Calculated properties

* Ta₂O₅-Al₂O₃-TiO₂ glass (molar ratio 60.2:25:14.8): r2SCAN+rVV10 (remark: a learned potential made the glass) phonon heat capacity C_v(100 K) in the harmonic approximation 0.139 J/(g K), phonon heat capacity C_v(150 K) in the harmonic approximation 0.210 J/(g K), phonon heat capacity C_v(200 K) in the harmonic approximation 0.267 J/(g K), phonon heat capacity C_v(250 K) in the harmonic approximation 0.312 J/(g K), phonon heat capacity C_v(300 K) in the harmonic approximation 0.346 J/(g K), phonon heat capacity C_v(400 K) in the harmonic approximation 0.392 J/(g K)
* MgScPtAu (F-43m): DFT-PBEsol calculated electronic band gap 0.00 eV
* Hf2TiSi2 (P4/mbm): DFT (r2SCAN) principal component of the electric field gradient at the hafnium site -2.59 ×10²¹ V/m², Hf-site field-gradient asymmetry parameter 0.98, magnitude of e²qQ/h at the Hf site 211 MHz, highest pure quadrupole resonance frequency of hafnium 40.6 MHz, principal component of the electric field gradient at the titanium site 0.29 ×10²¹ V/m², Ti-site field-gradient asymmetry parameter 0.00
* BaMg2InSi (I4mm): DFT (r2SCAN) Si 3p electron count per atom (filled states) 4.0, occupied Si 3p band center relative to the Fermi level -2.19 eV
* CoPt3 (C2/m), +3.6% biaxial strain in the (001) plane: hybrid DFT (HSE06) average volume per atom 15.2 Å³/atom; vs experimental value: unstrained CoPt3 (Pm-3m): volume 14.06 Å³/atom (diffraction)
* KLiZrO3 (Cmcm): DFT (r2SCAN) principal component of the electric field gradient at the potassium site 3.27 ×10²¹ V/m², K-site field-gradient asymmetry parameter 0.32, magnitude of e²qQ/h at the K site 4.77 MHz, highest pure quadrupole resonance frequency of potassium 2.42 MHz, principal component of the electric field gradient at the lithium site -0.125 ×10²¹ V/m², Li-site field-gradient asymmetry parameter 0.64
* HoNiO3 (P21/c): r2SCAN+U average volume per atom 10.5 Å³/atom; vs experimental value: HoNiO3 (Pnma): volume 10.60 Å³/atom (diffraction)
* interface of Al0.6875Ga0.3125P0.8125Sb0.1875 with Zn0.75Cd0.25S0.625Se0.375 on Ge(110): HSE06+SOC VBO (Al0.6875Ga0.3125P0.8125Sb0.1875 − Zn0.75Cd0.25S0.625Se0.375) 0.955 eV, calculated band gap E_g of Al0.6875Ga0.3125P0.8125Sb0.1875 1.668 eV, calculated band gap E_g of Zn0.75Cd0.25S0.625Se0.375 2.364 eV
* RbW3O7F5 (C2/m): r2SCAN+rVV10 calculated electronic band gap 2.47 eV
* BaZnB2O5 (C2), at 300 K: DFT (r2SCAN) κ_L ∥ a (within one 100 nm grain) 3.1 W/mK, lattice thermal conductivity along the b axis within a single 100 nm grain 2.0 W/mK, κ_L along c in a single 100 nm grain 1.5 W/mK
* MgCN2 (R-3m), V on Mg's site, in the growth that favours it most: r2SCAN with HSE06 band edges defect formation energy of the 0 charge state for E_F at the valence band edge 2.35 eV, defect formation energy of the -1 charge state for E_F at the valence band edge 7.69 eV, defect formation energy of the -2 charge state for E_F at the valence band edge 11.79 eV
* SrIn2NpF8 (Pmmm): r2SCAN+U In 5s electron count per atom (filled states) 1.8, occupied In 5s band center relative to the valence band maximum -1.72 eV, In 5p electron count per atom (filled states) 0.5, occupied In 5p band center relative to the valence band maximum -4.29 eV, Np 6d electron count per atom (filled states) 1.1, occupied Np 6d band center relative to the valence band maximum -5.93 eV
* Pt2MnSi (Cmcm): DFT (r2SCAN) density of states at the Fermi level with spin-orbit coupling 0.23 per eV per atom, E_coh (SOC) 5.24 eV per atom
* HgCd3Cl8 (R-3m), manganese dopant on a cadmium site, in equilibrium with the phases into which the crystal would decompose: r2SCAN+rVV10 with HSE06 band edges defect formation energy of the +2 charge state for E_F at the valence band edge -1.64 eV, defect formation energy of the -2 charge state for E_F at the valence band edge 7.04 eV, defect formation energy of the -3 charge state for E_F at the valence band edge 11.67 eV
* Pd8ZnSb2 (Immm): DFT (r2SCAN) elastic modulus c44 62.1 GPa, elastic modulus c55 58.4 GPa, elastic modulus c66 57.8 GPa
* Li2CaPuF8 (I-4): r2SCAN+U average volume per atom 12.2 Å³/atom